| Crystal | Symmetry | Case | experiment | Method | Result |
|---|---|---|---|---|---|
| C13H6F4O4S | P212121 | - | - | HSE06+D3(BJ) | computed minimum vertical band gap 3.763 eV |
| trigonal Pb₂CdSe₃ | P3̄m1 | (101̄0)-oriented surface, 10.9 Å thick layer | - | HSE06 | computed minimum vertical band gap 1.553 eV |
| monoclinic C₁₄H₈Se₂ | P2₁/c | - | - | HSE06+D3 | computed minimum vertical band gap 3.216 eV |
| tetragonal CsK₂InBr₄ | I4/mmm | under 1 GPa pressure | - | PBEsol | computed minimum vertical band gap 2.320 eV |
| orthorhombic Sr₂HgAsSb | Cmc2₁ | (010)-oriented surface, 16.7 Å thick layer | - | HSEsol | computed minimum vertical band gap 0.689 eV |
| tetragonal Li₂LaYS₄ | I4̄m2 | - | - | DD-r²SCANH | computed minimum vertical band gap 3.610 eV |
| rhombohedral NaAgBr₂ | R3̄m | - | - | HSE06 | computed minimum vertical band gap 3.653 eV |
| trigonal TiSb₂O₆F₂ | P3̄m1 | - | - | evGW0@r²SCAN | computed minimum vertical band gap 3.940 eV |
| rhombohedral K₂CdSnI₆ | R3 | (0001) plane strained biaxially by -2% | - | r²SCANh | computed minimum vertical band gap 2.454 eV |
| wurtzite LaN | P63mc | - | - | PBEsol | computed minimum vertical band gap 1.396 eV |
| triclinic nitrogen (N) | P1̄ | - | N2 (Pa-3): optical gap = 8.5 eV (film, 6 K, VUV absorption) | rev-vdW-DF2 | computed minimum vertical band gap 6.902 eV |
| monoclinic Na₃RbAg₂Bi₂ | Pm | - | - | LC-ωPBE | computed minimum vertical band gap 4.739 eV; Hill-averaged shear modulus GH 10.06 GPa; Hill-averaged Young's modulus 26.30 GPa; Poisson's ratio νH in the Hill approximation 0.308; polycrystalline longitudinal sound velocity 2.591 km s⁻¹; transverse elastic wave velocity in the polycrystal 1.365 km s⁻¹ |
| tetragonal ordered In₀.₅Ga₀.₅As | P4̄m2 | - | In0.5Ga0.5As (alloy, F-43m): band gap = 0.72 eV (polycrystal, 300 K, direct, n = 5e16 to 2.5e18 cm-3, photoconductivity) | HSE06 | computed minimum vertical band gap 0.639 eV |
| orthorhombic MgCdZnS₃ | Imm2 | - | - | HSE06 | computed minimum vertical band gap 3.087 eV |
| monoclinic CsBeBrCl₂ | Cc | uniaxially strained by -2.4% along [100] | - | r²SCANh | computed minimum vertical band gap 6.534 eV |
| orthorhombic ordered Sn₀.₂₅Si₀.₇₅ | Pmmn | -2.25% biaxial strain parallel to (010), zero out-of-plane strain | - | GW (G0W0 from r²SCAN) | computed minimum vertical band gap 0.783 eV |
| monoclinic silicon tetrafluoride (SiF₄) | C2/c | - | - | vdW-DF-cx | computed minimum vertical band gap 7.610 eV |
| C18H4F4N4Se4 | P-1 | - | - | r²SCAN+D4 | computed minimum vertical band gap 1.575 eV |
| monoclinic RbC₂N₂Br | C2/m | (001) plane strained biaxially by -2.25% | - | evGW@r²SCAN | computed minimum vertical band gap 9.379 eV |
| orthorhombic barium metaniobate (BaNb₂O₆) | Pmma | (010) plane strained biaxially by +0.8% | unstrained BaNb2O6 (C2221): band gap = 3.77 eV (powder, diffuse reflectance) | MS2 | computed minimum vertical band gap 2.626 eV |
| GaSiSbN4 | R3 | - | - | rVV10 | computed minimum vertical band gap 1.458 eV |
| cubic cadmium selenide | F4̄3m | +2% [110] uniaxial strain, lateral dimensions fixed | unstrained CdSe (sphalerite, F-43m): band gap = 1.7 eV (300 K, direct) | HSE06 | computed minimum vertical band gap 1.422 eV |
| trigonal RbYS₂ | P3̄m1 | - | - | sX-LDA | computed minimum vertical band gap 3.235 eV |
| thortveitite-type indium germanate | C2/m | (001) plane strained biaxially by +1% | unstrained In2Ge2O7 (C2/m): band gap = 4.43 eV | GAM | computed minimum vertical band gap 1.789 eV |
| trigonal MgZn₅Te₆ | P3m1 | (101̄0) plane strained biaxially by +1.6% | - | r²SCAN | computed minimum vertical band gap 1.637 eV |
| orthorhombic ordered Sn₀.₅Si₀.₅O₂ | Cmmm | (010) plane strained biaxially by +1% | - | HSE06 | computed minimum vertical band gap 3.837 eV |
| monoclinic Zn₄S₂SeTe | Pm | uniaxially strained by -1.6% along [100] | - | HSE06 | computed minimum vertical band gap 2.041 eV |
| tetragonal sodium lanthanum titanate (NaLaTi₂O₆) | P4/mmm | - | - | PBEsol | computed minimum vertical band gap 2.159 eV |
| tetragonal AuCd₂GaTe₄ | I4̄2m | - | - | HSE06 | computed minimum vertical band gap 0.815 eV |
| trigonal Cs₃Br₂I | P3̄m1 | at the lattice parameters of Cs₃Cl₂I | - | HSE06 | computed minimum vertical band gap 5.061 eV |
| rhombohedral YAl₃O₆ | R3 | - | - | r²SCAN+D3(BJ) | computed minimum vertical band gap 5.935 eV |
| tetragonal BeAuVO₄ | I4̄ | - | - | HSE06 | computed minimum vertical band gap 2.386 eV |